Calculated properties

Crystal, Symmetry, Case, Functional, Remark, Result, experiment
tetragonal Ga2AsP(001) [zincblende (100)] on rhombohedral La4Ti3O12(10-14), -, -, r²SCAN+rVV10, -, shortest nearest-neighbor distance across the interface 1.86 angstrom, -
Br6CdKPu, P-31c, -, r²SCAN+U, -, average atomic basin volume of potassium from Bader analysis 23.3 Å3; average atomic basin volume of cadmium from Bader analysis 17.2 Å3; average atomic basin volume of plutonium from Bader analysis 21.7 Å3; average atomic basin volume of bromine from Bader analysis 42.8 Å3, -
ZnAl2Te2Se2, P1, -, r²SCAN+rVV10, -, vibrational Helmholtz energy A_vib at 50 K 32 meV atom⁻¹; vibrational Helmholtz energy A_vib at 100 K 27 meV atom⁻¹; vibrational Helmholtz energy A_vib at 200 K 7 meV atom⁻¹; vibrational Helmholtz energy A_vib at 298 K -25 meV atom⁻¹; vibrational Helmholtz energy A_vib at 600 K -163 meV atom⁻¹; vibrational Helmholtz energy A_vib at 1000 K -406 meV atom⁻¹, -
C10H12CoN2O8S2, C2/c, -, r²SCAN+rVV10, -, number of 2p electrons per nitrogen atom in filled states 3.3; DOS-weighted average of E − E_VBM over occupied N 2p states -5.24 eV; number of 1s electrons per hydrogen atom in filled states 0.5; DOS-weighted average of E − E_VBM over occupied H 1s states -7.07 eV; number of 3d electrons per cobalt atom in filled states 7.2; DOS-weighted average of E − E_VBM over occupied Co 3d states -1.86 eV, -
CrCl3·6H2O, C2/c, -, r²SCAN+U+rVV10, -, effective DOS N_v (T = 300 K) 8.1e+20 per cm³; splitting between the top valence band and the next same-spin band 0.00 eV; energy spacing ΔE between the α- and β-spin valence-band tops 0.56 eV, -
Al2N4Sr3, Pnna, -, r2SCAN, -, heat of formation -1.2 eV per atom, -
Ga2SeTe2, Cc, "biaxial ε_∥ = -1.5%, (010) plane", r2SCAN, -, computed E_gap 1.4 eV, "unstrained Ga2SeTe2 (defect zincblende with ordered vacancy planes, F-43m): band gap 1.22 eV (optical transmission and reflectance)"
NaCl-type BaS, -, Eu_Ba, HSE06, -, trap level E_t − E_v (+/0) 1.07 eV; trap depth E_c − E_t (+/0) 2.05 eV, -
F8Li2OSeTa2, P4/n, -, r²SCANh, -, net magnetization 0.0 μB/atom, -
AlMo3Nb2, Cmmm, -, r2SCAN, -, density of states within about 0.2 eV of the Fermi energy 0.739 states/eV per atom, -
As4BaIn2Sr2, C2/m, -, r²SCAN+rVV10, -, shortest In–As bond length 2.66 angstrom; shortest Sr–As bond length 3.19 angstrom; shortest Ba–As bond length 3.28 angstrom, -
melt-quenched amorphous Ge0.3Te0.22Se0.48, -, -, r²SCAN with HSE06's shift, "a learned potential made the glass; this method failed a lab check: Tauc gap, between like materials", computed Tauc gap energy E_T 1.22 eV, -
ZrCoNi, Imma, -, r2SCAN, -, volume 14 Å³ per atom, -
Nb3Ti5, P4/mmm, -, PBEsol, -, volume 17 Å³ per atom, -
Y2Sc2Se3S, Pm, -2% biaxial strain in the (001) plane, r2SCAN, without LO-TO splitting, highest-frequency Γ mode without LO–TO splitting 331 1/cm, -
HfTi4N6, Cmcm, -, r2SCAN, -, heat of formation -1.8 eV per atom, -